DFT results

antifluorite potassium oxide (K2O) | DFT-PBE | lowest optical phonon at the zone centre (negative if imaginary): 151.2 cm⁻¹ | mean linear thermal expansion coefficient at 300 K: 35.12 10⁻⁶/K | mean Grüneisen parameter at 300 K: 1.692 | heat capacity at constant pressure at 300 K: 74.79 J/(mol K) | entropy at 298.15 K: 106.62 J/(mol K); vs measured: heat capacity = 77.4 J/(mol K) (298.15 K), standard entropy = 94.14 J/(mol K) (298 K)
In<sub>4</sub>CsAs<sub>2</sub> (space group I4/mmm, #139), element: Cs | PBEsol, harmonic | ratio of the lowest phonon gap's upper edge to its lower (1 if there is no gap) by PBEsol: 1 | zero-point energy by PBEsol: 18.1 meV per atom | vibrational entropy at 298 K by PBEsol: 360.5 J/(mol K) | mean frequency of Cs's vibrations by PBEsol: 25 cm⁻¹ | mean force constant of Cs by PBEsol: 6 N/m
CsCl-type TlMg | DFT (LDA) | mean linear thermal expansion coefficient at 300 K: 28.05 10⁻⁶/K | mean Grüneisen parameter at 300 K: 2.079 | heat capacity at constant pressure at 300 K: 51.72 J/(mol K) | entropy at 298.15 K: 96.24 J/(mol K)
Zn4Se3S (space group P-43m) | DFT-PBEsol | mean linear thermal expansion coefficient at 300 K: 7.028 10⁻⁶/K | mean Grüneisen parameter at 300 K: 0.802 | heat capacity at constant pressure at 300 K: 188.00 J/(mol K) | entropy at 298.15 K: 275.76 J/(mol K)
InAgCuHo (space group P4/nmm, #129) | PBEsol, quasi-harmonic to first order, at constant pressure, with the electrons' part, if any | heat capacity at constant pressure at 300 K by PBEsol: 101.6 J/(mol K)
wurtzite ZnS (space group P63mc), at 10 GPa | PET-OMAD-S (machine-learned potential) | lowest optical phonon at the zone centre (negative if imaginary): 55.29 cm⁻¹ | mean linear thermal expansion coefficient at 300 K: 1.794 10⁻⁶/K | thermal expansion coefficient across the c axis at 300 K: -1.750 10⁻⁶/K | thermal expansion coefficient along the c axis at 300 K: 8.883 10⁻⁶/K | mean Grüneisen parameter at 300 K: 0.311 | heat capacity at constant pressure at 300 K: 43.50 J/(mol K); vs measured: ZnS (phase not stated) at ambient pressure: Grüneisen parameter = 0.75 (high-temperature value, thermal expansion), heat capacity = 11 cal/(mol K); ZnS (wurtzite 2H, P63mc) at ambient pressure: linear thermal expansion coefficient = 6.2 10⁻⁶/K (298 K, average coefficient)
Al<sub>2</sub>YGe<sub>2</sub> (space group P-3m1, #164), element: Ge | PBEsol, harmonic, at constant volume | harmonic heat capacity at 298 K by PBEsol: 115.0 J/(mol K)
C15 Cu<sub>2</sub>Mg | DFT-PBEsol | lowest optical phonon at the zone centre (negative if imaginary): 111.8 cm⁻¹ | mean linear thermal expansion coefficient at 300 K: 15.30 10⁻⁶/K | mean Grüneisen parameter at 300 K: 1.712 | heat capacity at constant pressure at 300 K: 72.48 J/(mol K) | entropy at 298.15 K: 94.50 J/(mol K); vs measured: heat capacity = 72 J/(mol K) (298 K), standard entropy = 97.9 J/(mol K) (cubic, 298 K)
Bi<sub>2</sub>Ag<sub>3</sub>Rb<sub>2</sub>Cs (space group R3m, #160), element: Rb | r2SCAN, harmonic | ratio of the lowest phonon gap's upper edge to its lower (1 if there is no gap) by r2SCAN: 1.38 | zero-point energy by r2SCAN: 12.2 meV per atom | vibrational entropy at 298 K by r2SCAN: 467.2 J/(mol K) | mean frequency of Rb's vibrations by r2SCAN: 54 cm⁻¹ | mean force constant of Rb by r2SCAN: 16 N/m | root-mean-square displacement of Rb along one axis at 0 K by r2SCAN: 0.0666 Å
Na2MgZnAs2 (space group P-4m2) | PET-OMAD-S (machine-learned potential) | mean linear thermal expansion coefficient at 300 K: 25.58 10⁻⁶/K | mean Grüneisen parameter at 300 K: 1.483 | heat capacity at constant pressure at 300 K: 147.12 J/(mol K) | entropy at 298.15 K: 216.54 J/(mol K)
GaBe<sub>3</sub>LiS<sub>5</sub> (space group P1, #1) | PBEsol, harmonic, at constant volume | harmonic heat capacity at 298 K by PBEsol: 195 J/(mol K)
BaK<sub>2</sub>SiO<sub>4</sub> (space group I4/mcm, #140), element: Si | PBEsol, harmonic | ratio of the lowest phonon gap's upper edge to its lower (1 if there is no gap) by PBEsol: 1.03 | zero-point energy by PBEsol: 59.4 meV per atom | vibrational entropy at 298 K by PBEsol: 199.2 J/(mol K) | mean frequency of Si's vibrations by PBEsol: 551 cm⁻¹ | mean force constant of Si by PBEsol: 645 N/m | root-mean-square displacement of Si along one axis at 0 K by PBEsol: 0.0437 Å
tantalum borate (TaBO4) (space group I4<sub>1</sub>/amd, #141) | r2SCAN, quasi-harmonic to first order, at constant pressure | heat capacity at constant pressure at 300 K by r2SCAN: 89.4 J/(mol K)
Zr5Sn3B (space group P63/mcm) | PBEsol, quasi-harmonic to first order, at constant pressure, with the electrons' part, if any | heat capacity at constant pressure at 300 K by PBEsol: 212.4 J/(mol K)
rock-salt LiCl (space group Fm-3m) | DFT-PBEsol | mean linear thermal expansion coefficient at 300 K: 40.93 10⁻⁶/K | heat capacity at constant pressure at 300 K: 48.96 J/(mol K) | entropy at 298.15 K: 57.28 J/(mol K); vs measured: linear thermal expansion coefficient = 44.8 10⁻⁶/K (crystallites supported on Dy2O3/MgO catalyst, from shift of d-values below melting, high-temperature XRD), heat capacity = 12 cal/(mol K) (298 K), standard entropy = 59.3 J/(mol K) (298.15 K, evaluated compilation)
RuVAs (space group F-43m, #216) | r2SCAN, harmonic | ratio of the lowest phonon gap's upper edge to its lower (1 if there is no gap) by r2SCAN: 1.03 | zero-point energy by r2SCAN: 39.7 meV per atom | vibrational entropy at 298 K by r2SCAN: 81.0 J/(mol K)
NaInSe2 (space group I4/mcm), element: Na | PBEsol, harmonic | ratio of the lowest phonon gap's upper edge to its lower (1 if there is no gap) by PBEsol: 1 | zero-point energy by PBEsol: 21.8 meV per atom | vibrational entropy at 298 K by PBEsol: 172.8 J/(mol K) | mean frequency of Na's vibrations by PBEsol: 100 cm⁻¹ | mean force constant of Na by PBEsol: 15 N/m | root-mean-square displacement of Na along one axis at 0 K by PBEsol: 0.0903 Å
Pt<sub>2</sub>ThB<sub>2</sub>C (space group I4/mmm, #139) | PBEsol, harmonic, at constant volume | harmonic heat capacity at 298 K by PBEsol: 119.4 J/(mol K)
thallium bismuth sulfide (TlBiS2) (space group R-3m, #166), at 6 GPa | PET-OMAD-S (machine-learned potential) | lowest optical phonon at the zone centre (negative if imaginary): 59.00 cm⁻¹ | mean linear thermal expansion coefficient at 300 K: 13.10 10⁻⁶/K | mean Grüneisen parameter at 300 K: 1.700 | heat capacity at constant pressure at 300 K: 97.16 J/(mol K) | entropy at 298.15 K: 163.84 J/(mol K)
Co<sub>2</sub>HfSi<sub>2</sub> (space group I4/mmm, #139) | DFT-PBEsol | mean linear thermal expansion coefficient at 300 K: 7.559 10⁻⁶/K | mean Grüneisen parameter at 300 K: 1.700 | heat capacity at constant pressure at 300 K: 108.80 J/(mol K) | entropy at 298.15 K: 120.15 J/(mol K)
CaPd2P2 (space group I4/mmm) | PET-OMAD-S (machine-learned potential) | lowest optical phonon at the zone centre (negative if imaginary): 78.16 cm⁻¹ | mean linear thermal expansion coefficient at 300 K: 14.12 10⁻⁶/K | mean Grüneisen parameter at 300 K: 2.140 | heat capacity at constant pressure at 300 K: 117.80 J/(mol K) | entropy at 298.15 K: 157.60 J/(mol K)
MoAlSi (space group P3212) | PET-OMAD, quasi-harmonic to first order, at constant pressure (on a structure that the potential relaxed and DFT didn't) | heat capacity at constant pressure at 300 K by a learned potential: 65.7 J/(mol K)
aluminum nitride (AlN), at 5 GPa | DFT-PBEsol | lowest optical phonon at the zone centre (negative if imaginary): 235.3 cm⁻¹ | mean linear thermal expansion coefficient at 300 K: 2.521 10⁻⁶/K | thermal expansion coefficient across the c axis at 300 K: 2.770 10⁻⁶/K | thermal expansion coefficient along the c axis at 300 K: 2.023 10⁻⁶/K | mean Grüneisen parameter at 300 K: 0.688 | heat capacity at constant pressure at 300 K: 29.90 J/(mol K); vs measured: AlN (P63mc) at ambient pressure: heat capacity = 30.2 J/(mol K) (ceramic, 300 K); AlN (hexagonal, P63mc) at ambient pressure: linear thermal expansion coefficient = 5.3 10⁻⁶/K (in the basal plane), linear thermal expansion coefficient = 4.2 10⁻⁶/K (along c); AlN (wurtzite, P63mc) at ambient pressure: linear thermal expansion coefficient = 4 10⁻⁶/K
delafossite CuInO2 (space group R-3m) | DFT-PBEsol | lowest optical phonon at the zone centre (negative if imaginary): 125.0 cm⁻¹ | mean linear thermal expansion coefficient at 300 K: 4.394 10⁻⁶/K | thermal expansion coefficient across the c axis at 300 K: 5.342 10⁻⁶/K | thermal expansion coefficient along the c axis at 300 K: 2.497 10⁻⁶/K | mean Grüneisen parameter at 300 K: 0.678 | heat capacity at constant pressure at 300 K: 80.92 J/(mol K)
RuO2 (space group Pa-3) | PBEsol+DMFT at 600 K, paramagnetic | mass enhancement by DMFT: 1.7 | electronic heat capacity coefficient γ by DMFT, per formula unit: 9.4 mJ/(mol K²) | largest instantaneous local moment along one axis by DMFT: 1.69 μB | paramagnet's largest lasting local moment along one axis by DMFT: 0.6 μB | paramagnet's gap by DMFT: 0.0 eV; vs measured: RuO2 (P42/mnm): Sommerfeld coefficient = 5.13 mJ/(mol K²) (from 1.1 to 10 K, from the heat capacity, on a single crystal); RuO2 (phase not stated): band gap = 0 eV (metallic, no gap)
Pb<sub>7</sub>Ca<sub>2</sub>F<sub>18</sub> (space group P4<sub>2</sub>/mnm, #136) | a learned potential, harmonic, on a structure that the potential relaxed and DFT didn't | ratio of the lowest phonon gap's upper edge to its lower (1 if there is no gap) by a learned potential: 1.14 | zero-point energy by a learned potential: 32.9 meV per atom | vibrational entropy at 298 K by a learned potential: 910 J/(mol K)
cubic aluminum phosphide (AlP) | PET-OMAD-S (machine-learned potential) | mean linear thermal expansion coefficient at 300 K: 2.843 10⁻⁶/K | mean Grüneisen parameter at 300 K: 0.421 | heat capacity at constant pressure at 300 K: 41.46 J/(mol K) | entropy at 298.15 K: 42.98 J/(mol K); vs measured: linear thermal expansion coefficient = 4.5 10⁻⁶/K (zinc blende), heat capacity = 42 J/(mol K) (298 K), standard entropy = 11.3 cal/(mol K) (298 K)
ThCr2Si2-type Ir<sub>2</sub>LaSi<sub>2</sub> | DFT-PBEsol | lowest optical phonon at the zone centre (negative if imaginary): 115.5 cm⁻¹ | mean linear thermal expansion coefficient at 300 K: 7.079 10⁻⁶/K | mean Grüneisen parameter at 300 K: 1.577 | heat capacity at constant pressure at 300 K: 114.60 J/(mol K) | entropy at 298.15 K: 148.75 J/(mol K)
AuLuGe (space group P6<sub>3</sub>mc, #186) | PBEsol with the coupling to phonons | Sommerfeld coefficient γ: 1.16 mJ/(mol K²); vs measured: Sommerfeld coefficient = 0.741 mJ/(mol K²) (from the low-temperature heat capacity, on a single crystal)
stannite-type ZnCu<sub>2</sub>GeTe<sub>4</sub> | DFT-PBEsol | lowest optical phonon at the zone centre (negative if imaginary): 50.85 cm⁻¹ | mean linear thermal expansion coefficient at 300 K: 8.167 10⁻⁶/K | mean Grüneisen parameter at 300 K: 0.932 | heat capacity at constant pressure at 300 K: 193.20 J/(mol K) | entropy at 298.15 K: 325.20 J/(mol K)
MgAg2Al (space group Fm-3m) | PET-OMAD-S (machine-learned potential) | lowest optical phonon at the zone centre (negative if imaginary): 86.85 cm⁻¹ | mean linear thermal expansion coefficient at 300 K: 22.00 10⁻⁶/K | mean Grüneisen parameter at 300 K: 2.375 | heat capacity at constant pressure at 300 K: 98.76 J/(mol K) | entropy at 298.15 K: 151.36 J/(mol K)
ScCdRbTe<sub>3</sub> (space group Cmcm, #63), temperature: 300 | PET-OMAD, anharmonic (SCPH), at 300 K, on a structure that the potential relaxed and DFT didn't | volume at 300 K by SCPH in a learned potential: 33.48 Å³ per atom | vibrational entropy at 300 K by SCPH in a learned potential: 283.2 J/(mol K)